Calculated properties

| Compound | Space group | Case | Theory | Volume per atom [A^3/atom] | expt. |
|---|---|---|---|---|---|
| RbNaMn2P2 | P4/nmm | - | DFT-r2SCAN | 21.9 | - |
| Ru1 W3 | Pm-3m | - | PET-OMat-S (machine-learned potential) | 15.7 | - |
| Cu1 H1 S1 | P212121 | - | HSEsol | 14.9 | - |
| Ge1 O5 Si1 Zn1 | C2/c | - | DFT-HSE06 | 10.7 | - |
| L11 PtCu | R-3m | +3% biaxial strain in the (0001) plane | MEAM (force field) | 14.1 | - |
| Ge2 Sr1 Zn2 | I4/mmm | - | DFT-r2SCAN | 20.3 | - |
| PbBrF (lead fluorobromide) | C2/m | - | DFT-r2SCAN | 26.2 | PbBrF (P4/nmm): volume = 22.10 Å³/atom (diffraction) |
| 4H-SnS2 | P63mc | - | r2SCAN+rVV10 | 23.1 | - |